Calculated properties

| Formula | Space group | System | Functional | Remark | Result | observed |
|---|---|---|---|---|---|---|
| actinium bismuth telluride (AcBiTe₄) | P4/nmm | - | r2SCAN+rVV10 | - | density 7.91 g cm⁻³; decomposition energy ΔE_d (compound minus competing phases) 62 meV per atom; cohesive energy (E_coh) 3.63 eV atom⁻¹; density of states at the Fermi level 0.31 per eV per atom | - |
| MoS₂ (molybdenum disulphide) | - | isolated sheet, +1% uniaxial strain along the shortest lattice vector | DFT-PBE | - | calculated minimum direct band gap 1.637 eV | - |
| HfSnSSe₃ | P3m1 | - | TPSS | - | m_h* (harmonic average over directions) 0.275 m₀ | - |
| rock-salt tin(II) telluride | - | 3 GPa | DFT-PBEsol | - | calculated electronic band gap 0.00 eV | SnTe (rock salt, Fm-3m) at ambient pressure: band gap 0.18 eV |
| potassium nickel ruthenium oxide (KNiRuO₄) | Pm | - | hybrid DFT (HSE06) | - | calculated electronic band gap 1.02 eV | - |
| sodium calcium tantalum oxide (NaCaTa₂O₆) | Amm2 | - | r2SCAN+rVV10 | - | calculated electronic band gap 0.00 eV | - |
| SrGaSnH | P3m1 | - | DFT-PBEsol | doubtful | effective mass of electrons 0.19 m₀ | - |
| sodium telluride (Na₂Te₅) | P1̄ | - | r2SCAN+rVV10 | - | frequency of the lowest Γ-point optical mode 34 cm⁻¹; maximum phonon frequency ω_max at Γ (with NAC) 170 cm⁻¹ | - |
| half-Heusler TiCoAs | - | - | PET-OMat-S+D3(BJ) (machine-learned potential) | - | frequency of the lowest Γ-point optical mode (negative values denote imaginary frequencies) 261.7 cm⁻¹; average κ_L at 300 K 31.79 W/(m·K); isotropic average of the lattice thermal conductivity tensor at 300 K in the absence of isotopic disorder 32.48 W/(m·K) | - |
| CaCu₂ intermetallic | I4/mmm | - | DFT-PBE | - | V/N 18.6 Å3/atom | - |
| cesium iron fluoride (CsFeF₃) | C2/m | - | r2SCAN+rVV10 | - | total magnetic moment per atom 0.40 μ_B/atom | CsFeF3 (6H, P63/mmc): saturation moment per atom 0.28 μB |
| LuTe | P-6m2 | - | r2SCAN+rVV10 | - | density 9.23 g cm⁻³; cohesive energy (E_coh) 4.87 eV atom⁻¹; density of states at the Fermi level 0.38 per eV per atom | - |
| CuMgAs | P4/nmm | - | DFT (LDA) | - | DOS near E_F (about ±0.2 eV) 0.348 states/eV per atom | - |
| W₂S₃Se | - | isolated sheet | AM05 | - | effective mass of electrons 0.37 m₀ | - |
| indium aluminum phosphide (InAlP₂) | P3m1 | same cell size and shape as GaAlP₂ | mBJ | - | m_h* (harmonic average over directions) 0.417 m₀ | - |
| GeSb₂STe₃ | R3m | isolated sheet, 1-layer-thick film | rev-vdW-DF2 | - | cleaving energy 0.37 J m⁻² | - |
| PbHgSeS | P3m1 | - | HSE06+D3 | - | calculated electronic band gap 1.41 eV | - |
| lithium lutetium fluoride (Li₃LuF₆) | C2 | - | r2SCAN+rVV10 | without LO-TO splitting | highest optical phonon frequency at Γ 555 cm⁻¹ | - |
| thorium ruthenium boride (ThRu₂B₂) | Fddd | - | DFT-PBEsol | - | density 10.41 g cm⁻³; density of states at the Fermi level 0.30 per eV per atom | - |
| potassium silver chloride (K₄AgCl₅) | I4 | - | r2SCAN+rVV10 | - | density 2.61 g cm⁻³; cohesive energy (E_coh) 3.28 eV atom⁻¹ | - |
| rubidium zinc aluminum phosphide (RbZnAlP₂) | P3m1 | temperature: 300 | Boltzmann equation in PBEsol | - | average lattice thermal conductivity at 300 K from the Boltzmann transport equation (PBEsol) 4.82 W/(m·K); lattice thermal conductivity along the least conductive direction at 300 K (BTE, PBEsol) 1.98 W/(m·K); lattice thermal conductivity anisotropy κ_max/κ_min at 300 K (PBEsol, BTE) 3.15; PBEsol-BTE average phonon linewidth normalized by frequency at 300 K 1.7 %; κ_C/(κ_P + κ_C) at T = 300 K (PBEsol phonon BTE) 2 % | - |
| CsKO | C2/m | - | vdW-DF3-opt2 | - | V/N 28.8 Å3/atom | - |
| YNi2Si2 | I4/mmm | - | PET-OMAD-S (machine-learned potential) | - | bulk modulus B_0 138 GPa | - |
| BaFeTeO₆ | C222₁ | - | r2SCAN+U | - | calculated lowest direct bandgap 0.43 eV | - |